{"compound": "tetragonal ordered SrSe0.5S0.5", "space_group": "P4/mmm, No. 123", "method": "PBE", "shear modulus (VRH average) [GPa]": 29.51, "Young's modulus (Voigt–Reuss–Hill average) [GPa]": 72.51, "ω_max(Γ) of the simulation cell [cm-1]": 177.8, "mixing enthalpy with respect to Fm-3m SrS and Fm-3m SrSe [meV atom⁻¹]": 14.43, "Poisson's ratio (Voigt–Reuss–Hill average)": 0.229, "speed of sound (longitudinal, polycrystalline) [km s⁻¹]": 4.564}
{"compound": "tetragonal C2SiTi", "space_group": "P-4m2, No. 115", "method": "PBEsol", "shear modulus (VRH average) [GPa]": 72.43, "Young's modulus (Voigt–Reuss–Hill average) [GPa]": 193.0, "c11 [GPa]": 365.0, "c12 [GPa]": 59.43, "c13 [GPa]": 143.4}
{"compound": "B1 lead monoselenide", "method": "LDA", "shear modulus (VRH average) [GPa]": 32.36, "Young's modulus (Voigt–Reuss–Hill average) [GPa]": 82.07, "c11 [GPa]": 153.1, "c12 [GPa]": 11.92, "c44 [GPa]": 18.03, "Poisson's ratio (Voigt–Reuss–Hill average)": 0.268, "experimental value": "shear modulus = 26.2 GPa (isotropic average of measured elastic constants), Young's modulus = 64.8 GPa, C11 = 124 GPa (300 K), C12 = 19.8 GPa (rock salt, 195.8 K), C44 = 16 GPa (cubic), Poisson's ratio = 0.291 (isotropic average of measured elastic constants)"}
{"compound": "tetragonal potassium tetrafluoroargentate", "space_group": "I4/mcm, No. 140", "method": "PBEsol", "shear modulus (VRH average) [GPa]": 10.45, "Young's modulus (Voigt–Reuss–Hill average) [GPa]": 27.59, "c11 [GPa]": 33.78, "c12 [GPa]": 15.81, "c13 [GPa]": 22.02}
{"compound": "trigonal Al2GaPSb2", "space_group": "P3m1, No. 156", "method": "PBEsol", "shear modulus (VRH average) [GPa]": 33.23, "Young's modulus (Voigt–Reuss–Hill average) [GPa]": 84.28, "c11 [GPa]": 109.6, "c12 [GPa]": 38.32, "c13 [GPa]": 32.20, "c33 [GPa]": 120.2}
{"compound": "TaVN", "space_group": "P3m1", "method": "PET-OMat-S (machine-learned potential)", "shear modulus (VRH average) [GPa]": 94.97, "Young's modulus (Voigt–Reuss–Hill average) [GPa]": 251.1, "c11 [GPa]": 395.0, "c12 [GPa]": 140.3, "c13 [GPa]": 163.7, "c33 [GPa]": 393.9}
{"compound": "B2 YZn", "space_group": "Pm-3m, No. 221", "method": "PBE", "shear modulus (VRH average) [GPa]": 33.72, "Young's modulus (Voigt–Reuss–Hill average) [GPa]": 85.62, "c11 [GPa]": 91.92, "c12 [GPa]": 46.93, "c44 [GPa]": 44.23, "Poisson's ratio (Voigt–Reuss–Hill average)": 0.270, "experimental value": "C11 = 94 GPa, C12 = 46.5 GPa (single crystal, single-crystal measurement), C44 = 47.3 GPa (single crystal, single-crystal measurement)"}
{"compound": "trigonal AlCuNi", "space_group": "P3m1, No. 156", "method": "SevenNet-0 (machine-learned potential)", "shear modulus (VRH average) [GPa]": 43.86, "Young's modulus (Voigt–Reuss–Hill average) [GPa]": 119.6, "c11 [GPa]": 202.8, "c12 [GPa]": 110.2, "c13 [GPa]": 108.8, "c33 [GPa]": 265.0}
{"compound": "GaAlN2", "space_group": "P4/mmm", "system": "+0.75% uniaxial strain along [110]", "method": "PBEsol", "shear modulus (VRH average) [GPa]": 181.1, "Young's modulus (Voigt–Reuss–Hill average) [GPa]": 436.0, "total energy per atom referenced to zero strain [meV atom⁻¹]": 0.400, "Poisson's ratio (Voigt–Reuss–Hill average)": 0.203, "speed of sound (longitudinal, polycrystalline) [km s⁻¹]": 9.154}
{"compound": "SrGaSiH", "space_group": "P3m1", "method": "PBEsol", "shear modulus (VRH average) [GPa]": 45.53, "Young's modulus (Voigt–Reuss–Hill average) [GPa]": 107.4, "c11 [GPa]": 155.4, "c12 [GPa]": 36.42, "c13 [GPa]": 24.61}
{"compound": "rock-salt BaS", "space_group": "Fm-3m", "method": "PBEsol", "shear modulus (VRH average) [GPa]": 26.42, "Young's modulus (Voigt–Reuss–Hill average) [GPa]": 66.56, "c11 [GPa]": 104.9, "c12 [GPa]": 16.88, "c44 [GPa]": 18.53}
{"compound": "tetragonal ordered Mg0.5Zn0.5Se", "space_group": "P-4m2, No. 115", "method": "PBEsol", "shear modulus (VRH average) [GPa]": 19.70, "Young's modulus (Voigt–Reuss–Hill average) [GPa]": 52.87, "ω_max(Γ) of the simulation cell [cm-1]": 303.6, "mixing enthalpy with respect to F-43m ZnSe and F-43m MgSe [meV atom⁻¹]": 16.15, "Poisson's ratio (Voigt–Reuss–Hill average)": 0.342, "speed of sound (longitudinal, polycrystalline) [km s⁻¹]": 4.394}
{"compound": "gamma-copper monoiodide", "method": "PBE", "shear modulus (VRH average) [GPa]": 14.39, "Young's modulus (Voigt–Reuss–Hill average) [GPa]": 38.38, "c11 [GPa]": 49.63, "c12 [GPa]": 32.86, "c44 [GPa]": 20.66, "Poisson's ratio (Voigt–Reuss–Hill average)": 0.334, "experimental value": "C11 = 45.1 GPa (sphalerite), C12 = 30.7 GPa (sphalerite), C44 = 18.2 GPa (sphalerite)"}
{"compound": "cubic ClF3Na4", "space_group": "Pm-3m, No. 221", "method": "PBEsol", "shear modulus (VRH average) [GPa]": 23.21, "Young's modulus (Voigt–Reuss–Hill average) [GPa]": 57.64, "ω_max(Γ) of the simulation cell [cm-1]": 374.2, "Poisson's ratio (Voigt–Reuss–Hill average)": 0.242, "speed of sound (longitudinal, polycrystalline) [km s⁻¹]": 5.260, "transverse sound velocity v_t of the polycrystalline aggregate [km s⁻¹]": 3.069}
{"compound": "O3-NaO2Rh", "space_group": "R-3m, No. 166", "method": "PBEsol", "shear modulus (VRH average) [GPa]": 70.06, "Young's modulus (Voigt–Reuss–Hill average) [GPa]": 177.9, "c11 [GPa]": 282.7, "c12 [GPa]": 91.76, "c13 [GPa]": 73.40}
{"compound": "palladinite (palladous oxide)", "method": "PET-OMAD-S (machine-learned potential)", "shear modulus (VRH average) [GPa]": 33.97, "Young's modulus (Voigt–Reuss–Hill average) [GPa]": 95.41, "c11 [GPa]": 212.5, "c12 [GPa]": 98.88, "c13 [GPa]": 163.2, "c33 [GPa]": 325.2}
{"compound": "beta-trilithium nitride", "method": "PBEsol", "shear modulus (VRH average) [GPa]": 47.76, "Young's modulus (Voigt–Reuss–Hill average) [GPa]": 116.3, "c11 [GPa]": 132.3, "c12 [GPa]": 52.77, "c13 [GPa]": 16.92}
{"compound": "akimotoite (MgSiO3)", "space_group": "R-3", "system": "at 12 GPa", "method": "PBEsol", "shear modulus (VRH average) [GPa]": 144.3, "Young's modulus (Voigt–Reuss–Hill average) [GPa]": 364.2, "c11 [GPa]": 505.6, "c12 [GPa]": 186.4, "c13 [GPa]": 127.5, "experimental value": "MgSiO3 (ilmenite structure, R-3) at ambient pressure: shear modulus = 132 GPa (298 K, isotropic average), C12 = 168 GPa (298 K), C13 = 70 GPa (298 K); MgSiO3 (ilmenite, R-3) at ambient pressure: C11 = 472 GPa (single crystal); MgSiO3 (phase not stated) at ambient pressure: Young's modulus = 90 GPa (ceramic)"}
{"compound": "PtNiGeSi", "space_group": "Pmn21", "method": "PET-OMat-S (machine-learned potential)", "shear modulus (VRH average) [GPa]": 51.47, "Young's modulus (Voigt–Reuss–Hill average) [GPa]": 138.2}
{"compound": "CdMgTe2", "space_group": "P3m1", "method": "PBEsol", "shear modulus (VRH average) [GPa]": 12.19, "Young's modulus (Voigt–Reuss–Hill average) [GPa]": 33.08, "c11 [GPa]": 56.40, "c12 [GPa]": 32.60, "c13 [GPa]": 26.89}
{"compound": "β-tin elemental silicon", "space_group": "I41/amd, No. 141", "method": "PET-OMAD-S (machine-learned potential)", "shear modulus (VRH average) [GPa]": 46.27, "Young's modulus (Voigt–Reuss–Hill average) [GPa]": 122.0, "E − E(diamond structure) [meV atom⁻¹]": 184.1, "Poisson's ratio (Voigt–Reuss–Hill average)": 0.318, "speed of sound (longitudinal, polycrystalline) [km s⁻¹]": 7.476, "transverse sound velocity v_t of the polycrystalline aggregate [km s⁻¹]": 3.863, "experimental value": "Si (Fd-3m): shear modulus = 66.6 GPa (isotropic aggregate from single-crystal data), Young's modulus = 169 GPa (along cantilever length), transverse speed of sound = 5.42 km/s (average value); Si (diamond cubic, Fd-3m): Poisson's ratio = 0.28 (300 K, (100) orientation); Si (diamond structure, Fd-3m): longitudinal speed of sound = 8433 m/s"}
{"compound": "orthorhombic MoN2Ti", "space_group": "Imm2, No. 44", "system": "biaxially strained by -1.6% in the (001) plane", "method": "PBEsol", "shear modulus (VRH average) [GPa]": 269.1, "Young's modulus (Voigt–Reuss–Hill average) [GPa]": 652.8, "total energy per atom referenced to zero strain [meV atom⁻¹]": 13.61, "⟨σ_∥⟩ (tension positive) [GPa]": -14.19, "Poisson's ratio (Voigt–Reuss–Hill average)": 0.213, "speed of sound (longitudinal, polycrystalline) [km s⁻¹]": 9.835}
{"compound": "rock-salt stannous selenide", "method": "PET-OMAD-S (machine-learned potential)", "shear modulus (VRH average) [GPa]": 22.42, "Young's modulus (Voigt–Reuss–Hill average) [GPa]": 59.40, "c11 [GPa]": 136.3, "c12 [GPa]": 16.61, "c44 [GPa]": 9.94, "Poisson's ratio (Voigt–Reuss–Hill average)": 0.325, "experimental value": "SnSe (Pnma): Poisson's ratio = 0.37 (ultrasonic pulse echo); SnSe (α, Pnma): shear modulus = 16 GPa, Young's modulus = 39 GPa"}
{"compound": "rhombohedral RbS2Y", "space_group": "R-3m, No. 166", "method": "LDA", "shear modulus (VRH average) [GPa]": 31.51, "Young's modulus (Voigt–Reuss–Hill average) [GPa]": 78.66, "c11 [GPa]": 97.67, "c12 [GPa]": 27.31, "c13 [GPa]": 31.51}
{"compound": "cubic elemental chromium", "space_group": "Im-3m, No. 229", "system": "at p = 4 GPa", "method": "PET-OMAD-S (machine-learned potential)", "shear modulus (VRH average) [GPa]": 98.10, "Young's modulus (Voigt–Reuss–Hill average) [GPa]": 261.9, "c11 [GPa]": 455.0, "c12 [GPa]": 169.7, "c44 [GPa]": 76.05, "Poisson's ratio (Voigt–Reuss–Hill average)": 0.335, "experimental value": "Cr (Im-3m) at ambient pressure: shear modulus = 115 GPa (handbook value), Young's modulus = 279 GPa (293 K), C12 = 67.8 GPa (single crystal, 293 K), Poisson's ratio = 0.21 (293 K); Cr (bcc, Im-3m) at ambient pressure: C11 = 339.8 GPa (298 K), C44 = 99 GPa (298 K)"}
{"compound": "orthorhombic CdSeTeZn", "space_group": "Pmm2, No. 25", "method": "PET-OMAD-S (machine-learned potential)", "shear modulus (VRH average) [GPa]": 18.33, "Young's modulus (Voigt–Reuss–Hill average) [GPa]": 48.96, "Poisson's ratio (Voigt–Reuss–Hill average)": 0.335, "speed of sound (longitudinal, polycrystalline) [km s⁻¹]": 3.601, "transverse sound velocity v_t of the polycrystalline aggregate [km s⁻¹]": 1.794, "elastic-constant Debye temperature T_D [K]": 197.3}
{"compound": "rutile-type zinc(II) fluoride", "method": "PBEsol", "shear modulus (VRH average) [GPa]": 35.33, "Young's modulus (Voigt–Reuss–Hill average) [GPa]": 95.96, "c11 [GPa]": 126.5, "c12 [GPa]": 99.48, "c13 [GPa]": 95.10, "experimental value": "shear modulus = 39.4 GPa, C11 = 125.5 GPa, C12 = 91.8 GPa, C13 = 83 GPa"}
{"compound": "rhombohedral AlAs2B", "space_group": "R3m, No. 160", "system": "biaxially strained by +1.6% in the (0001) plane", "method": "PBEsol", "shear modulus (VRH average) [GPa]": 57.08, "Young's modulus (Voigt–Reuss–Hill average) [GPa]": 138.9, "c11 [GPa]": 149.6, "c12 [GPa]": 36.02, "c13 [GPa]": 40.47}
{"compound": "K8Te3Se", "space_group": "Pm-3m", "method": "PBEsol", "shear modulus (VRH average) [GPa]": 7.38, "Young's modulus (Voigt–Reuss–Hill average) [GPa]": 19.02, "ω_max(Γ) of the simulation cell [cm-1]": 144.6, "mixing enthalpy with respect to Fm-3m K2Te and Fm-3m K2Se [meV atom⁻¹]": 5.513, "Poisson's ratio (Voigt–Reuss–Hill average)": 0.288, "speed of sound (longitudinal, polycrystalline) [km s⁻¹]": 3.131}
{"compound": "Ta3NbRu4Sb4", "space_group": "P-43m", "method": "PET-OMAD-S (machine-learned potential)", "shear modulus (VRH average) [GPa]": 59.12, "Young's modulus (Voigt–Reuss–Hill average) [GPa]": 160.3, "ω_max(Γ) of the simulation cell [cm-1]": 234.1, "mixing enthalpy with respect to F-43m TaRuSb and F-43m NbRuSb [meV atom⁻¹]": -1.244, "Poisson's ratio (Voigt–Reuss–Hill average)": 0.355, "speed of sound (longitudinal, polycrystalline) [km s⁻¹]": 4.886}
{"compound": "rock-salt potassium bromide", "method": "PET-OMAD-S (machine-learned potential)", "shear modulus (VRH average) [GPa]": 7.84, "Young's modulus (Voigt–Reuss–Hill average) [GPa]": 20.02, "c11 [GPa]": 34.96, "c12 [GPa]": 4.85, "c44 [GPa]": 4.91, "Poisson's ratio (Voigt–Reuss–Hill average)": 0.276, "experimental value": "shear modulus = 7.8 GPa (polycrystal, 298 K), Young's modulus = 27 GPa, C11 = 34.5 GPa (293 K), C12 = 5.6 GPa (rocksalt), C44 = 5.1 GPa (NaCl structure, 298 K, adiabatic), Poisson's ratio = 0.276 (rock salt, single crystal, 300 K, Hill average of single-crystal constants, ultrasonic pulse)"}
{"compound": "β-mercury(II) sulfide", "space_group": "F-43m, No. 216", "method": "PET-OMAD-S (machine-learned potential)", "shear modulus (VRH average) [GPa]": 14.14, "Young's modulus (Voigt–Reuss–Hill average) [GPa]": 39.26, "c11 [GPa]": 67.61, "c12 [GPa]": 53.82, "c44 [GPa]": 22.79, "Poisson's ratio (Voigt–Reuss–Hill average)": 0.388, "experimental value": "C11 = 81.3 GPa (cubic), C12 = 62.2 GPa (cubic), C44 = 26.4 GPa (β, 300 K)"}